DFT results

| compound | space group | case | functional | remark | result | measured |
|---|---|---|---|---|---|---|
| CsRbSnS3 | C2/m | - | r2SCAN+rVV10 | - | electrons per atom (filled shells, Sn 5p) 2.0; electrons per atom (filled shells, S 3p) 4.9; band centre from the valence band top (filled shells, S 3p) -1.15 eV | - |
| BaZnCl4 | Pbcn | electrons | r2SCAN with spin–orbit coupling | - | highest power factor over relaxation time (300 K) 7.9 ×10¹⁰ W/(m K² s); highest power factor over relaxation time (600 K) 16 ×10¹⁰ W/(m K² s); highest power factor over relaxation time (900 K) 23 ×10¹⁰ W/(m K² s) | - |
| Y2P | Pnma | - | r²SCAN | - | unscreened plasma energy of free electrons 2.25 eV; lowest plasmon 15.20 eV; sunlight absorbed by an opaque piece 55 %; daylight through a 10 nm film 42 %; width of hyperbolic range 0.00 eV; mean interband ε2 from 800 to 2500 nm 23 | - |
| nickel digermanide (NiGe2) | C2/m | uniaxial [100] strain of +1.5% | r²SCAN | - | lattice constant a 8.428 Å; lattice constant b 3.642 Å; lattice constant c 6.962 Å; density 7.490 g/cm³; mean distance to the nearest neighbour 2.438 Å; shortest distance from Ni to its first shell of neighbours 2.407 Å | - |
| triclinic WO3 | P-1 | - | r2SCANh | - | theoretical band gap 2.86 eV | band gap = 2.75 eV (triclinic delta) |
| Fd-3m YPt2(110) on a Cmcm InBr(010) substrate | - | - | r2SCAN+rVV10 | this method failed a lab check: work of separation | work of separation 1.48 J/m² | - |
| R-3m PtCoO2(0001) on a R-3m NaTlO2(10-14) substrate | - | - | r2SCAN+rVV10 | this method failed a lab check: work of separation | work of separation 2.83 J/m² | - |
| Na3Sn2GeP3 | Cm | - | HSE06 | - | theoretical band gap 0.92 eV | - |